DFT results

We ran r²SCAN on intermetallic ZnGa3Al (space group P-1) and found that its unscreened plasma energy of free electrons is 9.24 eV, its least unscreened plasma energy over polarisations is 7.91 eV, its lowest plasmon is 13.89 eV, its plasmonic quality −ε1/ε2 at 633 nm is 1.1, its sunlight absorbed by an opaque piece is 14 % and its daylight through a 10 nm film is 7 %.

We ran r²SCAN on Ga (gallium) (space group Cmcm) and found that its width of hyperbolic range is 0.00 eV and its mean interband ε2 from 800 to 2500 nm is 40.

We ran r²SCAN on KNiNpS3 (space group Cmcm) and found that its net magnetic moment is 0.00 μB per atom.

When intermetallic Sr2Mg4Sn3Bi (space group P-4m2) is calculated with r²SCAN, the reflectance (450 nm) is 59 %, the reflectance (550 nm) is 52 %, the reflectance (633 nm) is 44 % and the reflectance (650 nm) is 44 %.

We ran MS1 on orthorhombic MnCoSi (space group Pnma) (+1% biaxial strain in the (001) plane) and found that its density of states within about 0.4 eV of the Fermi level is 0.390 states/eV per atom, its spin polarisation near the Fermi level is -33.66 % and its largest spin moment on one atom is 3.213 μB. When unstrained MnCoSi (Pnma) is measured, the ordered moment is 2.2 μB (for Mn, roughly, in the non-collinear state).

We ran r²SCAN + spin-orbit coupling on electrons in half-Heusler YNiBi (space group F-43m) (remark: The undoped crystal's own electrons and holes change the coefficient by 10 μV/K or more up to 10¹⁸ per cm³ at 300 K, up to 10²⁰ at 600 K and up to 10²⁰ at 900 K, and the second set's often at heavier doping and lower temperature too. Those values, of which some even have their sign reversed, hang on the gap, and on giving electrons and holes the same relaxation time. HSE06 gives these bands a gap of 0.17 eV) and found that its Seebeck coefficient at 300 K (doping 1e+18 per cm³) is -263 μV/K, its Seebeck coefficient at 300 K (doping 1e+19 per cm³) is -415 μV/K, its Seebeck coefficient at 300 K (doping 1e+20 per cm³) is -225 μV/K and its Seebeck coefficient at 300 K (doping 1e+21 per cm³) is -61 μV/K.

We ran HSE on CaTi4S8 (calcium titanium sulfide) (space group R-3m) and found that its theoretical gap of one spin is 1.04 eV.

When Fr2Cl13 (space group P-1) is calculated with r²SCAN+rVV10, the theoretical band gap with spin-orbit coupling is 0.00 eV.

When the Ir4Si5(001)/BaHfN2(001) interface is calculated with r²SCAN+rVV10, the shortest distance across is 1.77 Å and the interface dipole is 4.13 eV.

We ran r²SCAN, against HSE06's band edges on Sc on Si's site in AlSi3C3N (space group P3m1) and found that its defect's acceptor level, above the valence-band top is 0.76 eV, its defect's deepest level, from the nearer band edge is 0.76 eV, its peak of the defect's emission is 2.04 eV and its defect's classical barrier to capture is 2.92 eV.

We ran HSE on intermetallic TiRu3 (space group I4/mmm) and found that its bulk modulus is 283 GPa.

We ran r²SCAN on Sn2ThGeO8 (space group I-42m) and found that its volume is 12.3 Å³ per atom.

We ran GGA-PBEsol on Cd8S3Se5 (space group R3m) and found that its volume is 26.8 Å³ per atom.

When Pb3HgBr6 (space group P21/m) is calculated with r²SCAN+rVV10, the nearest neighbours (Pb–Br) is 2.98 Å and the nearest neighbours (Hg–Br) is 3.37 Å.

When chalcopyrite magnesium silicon arsenide (-3% biaxial strain in the (001) plane) is calculated with HSE, the volume is 22.9 Å³ per atom.

When Al4Ga3P3As4 (space group R3m) is calculated with r²SCAN (remark: without LO-TO splitting), the highest zone-center phonon frequency is 450 cm⁻¹.